First-principles data

[HSE06 + spin-orbit coupling] SrAuScSe3 in P21/m: undoped conductivity over relaxation time (300 K) = 8.8e-05 ×10¹⁸ per Ω m s, undoped conductivity over relaxation time (600 K) = 0.033 ×10¹⁸ per Ω m s, undoped conductivity over relaxation time (900 K) = 0.30 ×10¹⁸ per Ω m s
[r²SCAN+rVV10] Na4CeNp3Te8 (sodium cerium neptunium telluride) in R-3m: formation energy = -1.39 eV/atom
[r²SCAN+U] BeVF4 (beryllium vanadium fluoride) in Cmcm: mean spins with what they induce (V) = 3 μB
[r²SCAN] AuC4Cs2N4Rb in Cc: volume = 24.5 Å³/atom
[HSE06 + spin-orbit coupling] GeO2 in C2, free carriers (electrons): Seebeck coefficient at 900 K (doping 1e+18 per cm³) = -542 μV/K, Seebeck coefficient at 900 K (doping 1e+19 per cm³) = -345 μV/K, Seebeck coefficient at 900 K (doping 1e+20 per cm³) = -162 μV/K
[r²SCAN] amorphous SiO2/largely crystalline HfO2 with an oxide layer whose cations are 75% Yb and 25% Sr (remark: a learned potential made the glass): threshold shift = -0.468 V, added thickness = 2.507 Å, energy per cation from its crystalline oxide = -0.170 eV
[r²SCAN] AsCaO6Ta in P-31c, T = 600 K: lattice thermal conductivity = 2.9 W/(m K), isotopically pure lattice thermal conductivity = 2.9 W/(m K), lattice thermal conductivity in 100 nm grains = 2.4 W/(m K), lattice thermal diffusivity = 0.97 mm²/s, isochoric heat capacity = 3.04 MJ/(m³ K), heat capacity weighted anharmonic linewidth percent of frequency = 4.2
[GGA-PBEsol] Cs2AuAs (cesium gold arsenide) in Cmcm, (001) biaxial strain, ε = -0.75% (remark: doubtful): static dielectric constant = 14.6
[r²SCAN with HSE06 band edges] Mg2ZnS3 in Cc, F on S's site, site 4a at 0.38 0.24 0.62, in the growth that favours it most: formation energy with Fermi level in mid gap = 1.05 eV
[r²SCAN+rVV10 and r²SCAN] Ba2YInS5 (barium yttrium indium sulfide) in Cmc2_1: mean longitudinal polar phonon = 32 meV
[GGA-PBEsol] ZnNiSb2 in P-3m1 (remark: without LO-TO splitting): highest zone-center phonon frequency = 224 cm-1
[r²SCAN+rVV10] C8H9N3O2S2 in P-1: energy above hull = 252 meV/atom, cohesive energy = 4.69 eV/atom, density = 1.70 g/cm³
[r²SCAN] EuCuScSeS2 in Cmcm: electrons per atom (filled shells, Se 4p) = 4.8, band centre from the valence band top (filled shells, Se 4p) = -4.27 eV, electrons per atom (filled shells, S 3p) = 4.8, band centre from the valence band top (filled shells, S 3p) = -4.14 eV
[r²SCAN+rVV10] amorphous La0.5Nb0.19Hf0.17Bi0.14O1.775 (remark: a learned potential made the glass): electronic dielectric constant = 4.41, static dielectric constant = 24.8
[phonons alone in PBEsol, with the spins held in order, at 300 K] intermetallic Fe3Co4Ga in P4/mmm: phonon-limited mean free path of electrons at 300 K = 32.7 nm, phonon-limited resistivity at 300 K = 4.28 μΩ cm
[r²SCAN+U] NH4NiGa2(PO4)3·2H2O in C2/c: quadrupole coupling size (Ni) = 1.92 MHz, highest NQR line (Ni) = 1.04 MHz, field gradient Vzz (Ga) = -1.93 ×10²¹ V/m², field gradient's asymmetry (Ga) = 0.66, quadrupole coupling size (Ga) = 7.99 MHz, highest NQR line (Ga) = 4.28 MHz
[r²SCAN+rVV10 with HSE06 band edges] Pm-3m RuAl(110) on Imma SiB3(010) (remark: this method failed a lab check: a barrier's change between two metals on one substrate): electron barrier = 0.0418 eV, hole barrier = 2.15 eV
[r²SCAN] hexagonal La2O3 in P-3m1, F on O's site next to Si on La's site: binding energy (positive if they attract) (F_O(+1) + Si_La(+1) → F_O–Si_La(+2)) = 0.26 eV, binding energy (positive if they attract) (F_O(+1) + Si_La(-1) → F_O–Si_La(0)) = 0.43 eV
[r²SCAN+rVV10] LaYNiS5 (lanthanum yttrium nickel sulfide) in Cc: volume = 21.5 Å³/atom
[r²SCAN+D3(BJ)] PdGaF6 in P-1: density of states within about 0.4 eV of the Fermi level = 0.360 states/eV per atom
[r²SCAN+U] Mg7NiO8 (magnesium nickel oxide) in P4/mmm: density = 3.99 g/cm³, energy above competing phases = 1 meV/atom
[HSE] Ba3Ta4O12 (barium tantalum oxide) in Im-3m, Nb atom occupying a Ta lattice site (Nb_Ta), 1 of 8 replaced: density of states within about 0.4 eV of the Fermi level = 0.152 states/eV per atom
[r²SCAN] RbBi2F8 in C2/m: field gradient Vzz (Rb) = -0.49 ×10²¹ V/m², field gradient's asymmetry (Rb) = 0.12, quadrupole coupling size (Rb) = 1.58 MHz, highest NQR line (Rb) = 0.791 MHz, field gradient Vzz (Bi) = 8.25 ×10²¹ V/m², field gradient's asymmetry (Bi) = 0.50
[rVV10] delafossite ScAgO2 in R-3m: calculated widest gap near the Fermi level = 2.133 eV, calculated gap between filled and empty levels = 2.133 eV; vs experimental value: optical gap = 3.8 eV (powder, diffuse reflectance)
[r²SCAN] intermetallic SrAg in Pnma (remark: metallic, and in good metals electrons carry most of the heat): electronic thermal conductivity by Wiedemann Franz at 300 K = 38 W/(m K), bulk over shear modulus = 2.15, longitudinal sound speed = 3.10 km/s, transverse sound speed = 1.66 km/s, mean sound speed = 1.86 km/s, Debye temperature = 175 K, minimum lattice thermal conductivity = 0.36 W/(m K)
[HSE] MgB7 (magnesium boride) in Imma: calculated least direct gap = 2.48 eV
[r²SCAN] CaF2 in Pnma: highest phonon frequency = 511 cm-1, highest longitudinal phonon frequency at gamma = 511 cm-1, mean phonon frequency = 256 cm-1, Debye temperature of the mean phonon frequency = 490 K, widest phonon gap = 0 cm-1, zero point energy = 47.5 meV/atom; vs experimental value: CaF2 (cubic, Fm-3m): zone-centre LO phonon = 482 cm⁻¹ (298 K); CaF2 (phase not stated): Debye temperature = 474 K (17 to 328 K, calorimetric, mean value fitted over temperature range)
[PET-OMat-S (machine-learned potential)] MgO in Fm-3m, +1.5% uniaxial strain along [111]: volume = 9.7 Å³/atom; vs experimental value: unstrained MgO (Fm-3m): volume = 9.33 Å³/atom (298 K, diffraction)
[PBEsol+DMFT] Heusler Co2FeGe in Fm-3m, +2.4% strain along [110], no Poisson relaxation: largest lasting moment of a d shell in the paramagnet = 2.589 μB, largest instantaneous moment of a d shell = 2.773 μB
[r²SCAN with HSE06 band edges] GeO6S2 in P2_1/c, C atom occupying an O lattice site (C_O), site multiplicity 4, Wyckoff letter e, coordinates 0.28 0.17 0.97: transition level above valence band (+1/0) = 2.52 eV, transition level below conduction band (+1/0) = 2.54 eV, transition level above valence band (-1/-2) = 4.41 eV, transition level below conduction band (-1/-2) = 0.66 eV
[GGA-PBEsol] intermetallic SrCo2Ga in Pmmn (remark: doubtful: the average over energy may be far from the value at the Fermi level itself, and can even change the other way): density of states within about 0.4 eV of the Fermi level = 0.818 states/eV per atom
[r²SCAN+U] CeUO4 (cerium uranium oxide) in R-3m: distance to the next valence band of its spin = 1.00 eV